Calculated properties

Calculations on rhombohedral MnLiO2 (space group R-3m) with PBE yield an energy of formation of -1.80 eV/atom. In experiments on MnLiO2 (Pmmn), the formation enthalpy is -839.4 kJ/mol, or -2.175 eV/atom (powder, 300 K).
Calculations on rhombohedral Mg2SiCO6 (space group R32) with SevenNet-l3i5+D3(BJ) (machine-learned potential) yield a lowest optical phonon at the zone centre (negative if imaginary) of 171.6 cm⁻¹.
With PBE, we obtain for LiAg3Ir2O6 (space group C2/m) a volume of 13.1 Å³/atom. As measured, it has a volume of 12.60 Å³/atom (298 K, diffraction).
With PET-OMAD-S (machine-learned potential), we obtain for hexagonal AuYO2 (space group P63/mmc) a volume of 16.1 Å³/atom.
With r²SCAN+rVV10, we obtain for tetragonal NiZrH4 (space group I41/a) a volume of 7.8 Å³/atom.
With r2SCAN, we obtain for tetragonal Ga2La (space group I41/amd) a theoretical band gap of 0.00 eV. Measurements on Ga2La (P6/mmm) find a band gap of 0 eV (a metal, no gap).
Calculations on tetragonal CuPdLa2Ge6 (space group P4mm) with r2SCAN yield a volume of 20.0 Å³/atom.
Calculations on CsCl-type CaTl (space group Pm-3m) with r²SCAN+rVV10 yield a density of 7.23 g/cm³, an energy above competing phases of -71 meV/atom, a cohesive energy of 2.82 eV/atom and a states at Fermi level of 0.43 per eV per atom.
With r2SCAN, we obtain for trigonal NbTaC (space group P-3m1) (2/2 superlattice) an energy of formation of -0.68 eV/atom.
Calculations on chalcopyrite ZnSiP2 (space group I-42d) with r²SCAN+rVV10 yield an energy of formation of -0.40 eV/atom. Measurements on it find a formation enthalpy of -123.9 kJ/mol, or -0.321 eV/atom.
Calculations on LaCoSi (space group P4/nmm) with r²SCAN+rVV10 yield a volume of 19.7 Å³/atom.
With r2SCAN, we obtain for VCrGaC (space group P63mc) a shear modulus of 119 GPa and a Young's modulus of 285 GPa.